Computed values

At the DFT (PBE) level, AlB2-type tantalum diboride shows a mean atomic volume of 9.2 Å3/atom. In the lab, it shows a volume of 8.81 Å³/atom (diffraction).
At the r²SCAN+rVV10 level, hieratite (potassium hexafluorosilicate) shows a mean atomic volume of 13.9 Å3/atom. Experimentally, it has a volume of 14.47 Å³/atom (diffraction).
According to r²SCAN+rVV10, anti-K2NiF4-type Sr4P2O has a mean atomic volume of 26.1 Å3/atom.
At the DFT (r2SCAN) level, CdPb2S2Se [I4/mmm, #139] shows a mean atomic volume of 25.6 Å3/atom.
At the r²SCAN+rVV10 level, Mg3BeSe4 [P-43m, #215] shows a mean atomic volume of 23.6 Å3/atom.
At the DFT (PBE) level, mercuric fluoride [P63mc, #186] shows a mean atomic volume of 15.9 Å3/atom. Measurements on HgF2 (Fm-3m) find a volume of 14.17 Å³/atom (diffraction).
At the hybrid DFT (HSE06) level, KCoO2 [I-42d] shows a mean atomic volume of 15.1 Å3/atom. As measured, KCoO2 (P4/nmm) has a volume of 14.36 Å³/atom (diffraction).
According to r²SCAN+D4, (SeS7)2(I2) [P-1, #2] has a mean atomic volume of 30.1 Å3/atom.
According to DFT (r2SCAN), KBaMn4As4 [P4/mmm] has a mean atomic volume of 23.1 Å3/atom.
At the DFT (PBE) level, rutile titanium dioxide shows a mean atomic volume of 10.7 Å3/atom. In experiments on it, the volume is 10.41 Å³/atom (diffraction).
At the DFT (r2SCAN) level, MgBe4O5 [Cmc21, #36] shows a mean atomic volume of 7.7 Å3/atom.
According to DFT (PBEsol), marcasite-type RuAs2 [Pnnm] (-1% biaxial strain in the (001) plane) has a mean atomic volume of 16.3 Å3/atom. Measurements on unstrained RuAs2 (Pnnm) find a volume of 16.61 Å³/atom (diffraction).
At the DFT (PBEsol) level, tetragonal platinum(II) sulfide (at a pressure of 5 GPa) shows a mean atomic volume of 17.7 Å3/atom. Experiment gives PtS (P42/mmc) at ambient pressure a volume of 18.36 Å³/atom (diffraction).
According to DFT (r2SCAN), ZrTiN [Cmmm, #65] has a mean atomic volume of 14.2 Å3/atom.
At the r²SCAN+rVV10 level, Sn4Sb3 [R-3m, #166] shows a mean atomic volume of 29.0 Å3/atom.
According to DFT (PBEsol), Ti2FeRe [P4/mmm] has a mean atomic volume of 13.7 Å3/atom.
At the DFT (r2SCAN) level, NaVO2(OH)2 [C2, #5] shows a mean atomic volume of 11.6 Å3/atom.
At the GFN1-xTB (tight binding) level, GeSi5 [I-4m2, #119] shows a mean atomic volume of 22.3 Å3/atom.
According to r²SCAN+D4, Si2I3Br2 [P-1] has a mean atomic volume of 39.3 Å3/atom.
According to PET-OMat-S (machine-learned potential), breithauptite (NiSb) [P63/mmc] has a mean atomic volume of 17.5 Å3/atom. As measured, it has a volume of 17.28 Å³/atom (diffraction).
According to DFT (r2SCAN), CsZnCl3 [Pm-3m, #221] has a mean atomic volume of 25.2 Å3/atom.
At the HSEsol level, TlTaSe3 [P63mc] shows a mean atomic volume of 26.6 Å3/atom.
According to DFT (r2SCAN), Au2TlSb [P-6m2] has a mean atomic volume of 24.0 Å3/atom.
At the DFT (PBEsol) level, B2 CdAg shows a mean atomic volume of 18.1 Å3/atom. Measurements on CdAg (Pm-3m) find a volume of 18.46 Å³/atom (diffraction).